{"compound": "Co2CsAsBr8", "space_group": "R-3, no. 148", "method": "r²SCAN+U+rVV10", "energy separation to the next valence band of the same spin [eV]": 0.00}
{"compound": "AuAgSr2O4", "space_group": "C2/m, no. 12", "system": "valence-band holes", "method": "r²SCAN+SOC", "900 K Seebeck coefficient when doped to 1e+18 carriers per cubic centimeter [μV K⁻¹]": 784, "900 K Seebeck coefficient when doped to 1e+19 carriers per cubic centimeter [μV K⁻¹]": 586, "900 K Seebeck coefficient when doped to 1e+20 carriers per cubic centimeter [μV K⁻¹]": 389, "900 K Seebeck coefficient when doped to 1e+21 carriers per cubic centimeter [μV K⁻¹]": 195}
{"compound": "SrY3Ag4", "space_group": "P4/mmm", "method": "r²SCAN", "color coordinate L*": 68, "CIELAB a*": 3, "color parameter b*": 1, "CIE 1976 a,b chroma": 3}
{"compound": "NiPt2Fe", "space_group": "P2/m, no. 10", "method": "EAM (force field)", "bulk modulus B_0 [GPa]": 209}
{"compound": "InZr2N", "space_group": "R-3m, no. 166", "system": "on the lattice of Ti2InN", "method": "PBEsol", "lowest optical phonon frequency at Γ (imaginary shown as negative) [cm⁻¹]": 127.9, "phonon-limited basal-plane resistivity at room temperature [μΩ cm]": 13.58, "c-axis resistivity due to electron-phonon scattering at room temperature [μΩ cm]": 15.68, "electron-phonon interaction constant lambda": 0.251, "electronic MFP λ_e (T = 300 K) [nm]": 13.31}
{"compound": "AlTcSi", "space_group": "P4/nmm, no. 129", "method": "r²SCAN", "distance to the convex hull [meV/atom]": 0.0, "atomisation energy per atom [eV per atom]": 5.52, "density [g/cc]": 6.33}
{"compound": "ZnHg4Se5", "space_group": "R3m, no. 160", "method": "r²SCAN+rVV10", "atomic volume [A^3/atom]": 27.6}
{"compound": "dibismuth tritelluride (Bi2Te3)", "space_group": "R-3c, no. 167", "method": "r²SCAN+rVV10", "calculated smallest direct gap including spin–orbit coupling (SOC) [eV]": 0.31, "measured": "Bi2Te3 (R-3m): smallest direct gap = 0.18 eV"}
{"compound": "BiN2F3", "space_group": "P21/m, no. 11", "method": "HSE06", "calculated minimum direct band gap [eV]": 6.39, "bandgap calculated with spin–orbit coupling (SOC) [eV]": 5.59, "calculated smallest direct gap including spin–orbit coupling (SOC) [eV]": 5.67}
{"compound": "EuCo2Al9", "space_group": "P6/mmm", "method": "r²SCAN", "C11 [GPa]": 173, "C12 [GPa]": 62.0, "C13 [GPa]": 46.6, "C33 [GPa]": 175, "C44 [GPa]": 78.1}
{"compound": "Ce2SbO2", "space_group": "I4/mmm, no. 139", "method": "r²SCAN", "density [g/cc]": 6.92}
{"compound": "low-temperature Ir2LaSi2", "method": "r²SCAN", "volume-normalised absorption cross-section of a small spherical particle in water over 400–700 nm [μm²/μm³]": 14, "volume-normalised absorption cross-section of a small spherical particle in water over 700–1350 nm [μm²/μm³]": 6.9}
{"compound": "hcp Pt", "space_group": "P63/mmc", "method": "r²SCAN", "average Bader charge of Pt [e]": 0.00}
{"compound": "C15b InCu4Yb", "method": "r²SCAN", "volume-normalised absorption cross-section of a small spherical particle in water over 400–700 nm [μm²/μm³]": 14, "volume-normalised absorption cross-section of a small spherical particle in water over 700–1350 nm [μm²/μm³]": 5.4}
{"compound": "RuCo2La8", "space_group": "C2/m, no. 12", "method": "r²SCAN", "unscreened Drude plasma energy [eV]": 2.05, "minimum principal-axis bare plasma energy ħω_p,min [eV]": 1.75, "energy of the lowest-lying plasmon [eV]": 10.38, "plasmonic FOM (−Re ε/Im ε) at 633 nm": 0.29, "α_s (opaque sample) [%]": 38, "fraction of daylight transmitted by a 10-nm-thick film [%]": 23}
{"compound": "V5As4", "space_group": "I4/m", "method": "r²SCAN", "formation energy [eV per atom]": -0.60}
{"compound": "In3Sr", "space_group": "Cmcm, no. 63", "method": "r²SCAN", "Re ε_r at 633 nm wavelength": -12, "dielectric loss factor ε″ at 633 nm wavelength": 23}
{"compound": "Cu2In2SeS3", "space_group": "C2", "system": "In on Cu's site, in the growth that favours it most", "method": "r²SCAN with HSE06 band edges", "remark": "further charges may be stable", "formation energy at the VBM for charge state +2 [eV]": -0.49, "formation energy at the VBM for charge state +1 [eV]": 0.56, "formation energy at the VBM for charge state 0 [eV]": 1.63}
{"compound": "Pt2Mo", "space_group": "Immm, no. 71", "method": "r²SCAN", "density [g/cc]": 17.81, "decomposition energy (negative if stable) [meV/atom]": -70, "atomisation energy per atom [eV per atom]": 6.03, "DOS(E_F) [per eV per atom]": 0.60}
{"compound": "SnCuPt2", "space_group": "P4/mmm, no. 123", "method": "r²SCAN", "calculated E_g [eV]": 0.00}
{"compound": "BiZnCsF6", "space_group": "P312, no. 149", "method": "PBEsol", "G_VRH [GPa]": 7.93, "VRH Young's modulus [GPa]": 21.62, "C11 [GPa]": 50.31, "C12 [GPa]": 36.87, "C13 [GPa]": 16.35}
{"compound": "Fe6HfGe6", "space_group": "Immm, no. 71", "method": "r²SCAN", "atomic volume [A^3/atom]": 13.8, "measured": "Fe6HfGe6 (P6/mmm): volume = 13.47 Å³/atom (diffraction)"}
{"compound": "Bi4La2O9", "space_group": "C2, no. 5", "method": "G0W0 from r²SCAN (with r²SCAN's spin-orbit coupling added)", "calculated lowest direct G₀W₀ quasiparticle gap including SOC [eV]": 2.95, "calculated difference between the direct and fundamental band gaps (G0W0+SOC) [eV]": 0.18}
{"compound": "CrGaCsF6", "space_group": "Imma, no. 74", "method": "r²SCAN+U", "electron DOS mass m_de [m_0]": 0.57, "conduction-band effective DOS at room temperature [cm^-3]": 1.1e+19, "separation between the lowest conduction band and the next one of the same spin [eV]": 0.84, "separation between E_c↑ and E_c↓ [eV]": 0.59, "hole effective mass m_h* [m_0]": 9.9, "hole DOS effective mass [m_0]": 6.1}
{"compound": "R-3c Ga2O3(0001) on Im-3m W(111)", "method": "r²SCAN+rVV10", "remark": "an idealized interface; this method failed its lab check", "relaxed-ion inverse interface capacitance [m²/F]": -0.1, "interface contribution to EOT (relaxed ions) [angstrom]": 0.0}
{"compound": "cesium tetrafluoridobromate(III) (CsBrF4)", "space_group": "Immm, no. 71", "method": "r²SCAN", "bulk/shear modulus ratio": 3.98, "longitudinal wave velocity [km/s]": 2.52, "transverse sound velocity [km/s]": 1.09, "Debye sound velocity v_D [km/s]": 1.23, "characteristic Debye temperature Θ [K]": 136, "glass limit of κ_lat [W/m·K]": 0.36}
{"compound": "BiAgPd14", "space_group": "P4/mmm, no. 123", "method": "r²SCAN", "ρλ figure of merit along the worst transport axis [×10⁻¹⁶ Ω m²]": 12.9}
{"compound": "In3AsTeSe2", "space_group": "Cm, no. 8", "method": "HSE06+SOC", "thermoelectric power of the undoped crystal at 600 K [μV K⁻¹]": -611, "thermoelectric power of the undoped crystal at 900 K [μV K⁻¹]": -432}
{"compound": "dicesium sodium ferricyanide (Cs2NaFe(CN)6)", "space_group": "P21/c, no. 14", "method": "r²SCAN", "cesium 5p occupation number per atom": 6.0, "centre of gravity of the occupied Cs 5p states with respect to the top of the valence band [eV]": -6.95, "iron 3d occupation number per atom": 6.6, "centre of gravity of the occupied Fe 3d states with respect to the top of the valence band [eV]": -2.22, "carbon 2p occupation number per atom": 2.5, "centre of gravity of the occupied C 2p states with respect to the top of the valence band [eV]": -3.43}
{"compound": "Co3Fe2", "space_group": "I4/mmm, no. 139", "method": "r²SCAN", "principal EFG component V_zz at the Fe site [×10²¹ V/m²]": 0.35, "iron electric field gradient (EFG) asymmetry parameter": 0.00}
{"compound": "AlAuCa", "space_group": "Pnma, no. 62", "method": "r²SCAN", "dip position in the reflection spectrum [nm]": 530, "reflectance at the dip [%]": 51}
{"compound": "Ce2GeCl2", "space_group": "P-3m1, no. 164", "method": "r²SCAN+rVV10", "density [g/cc]": 4.90}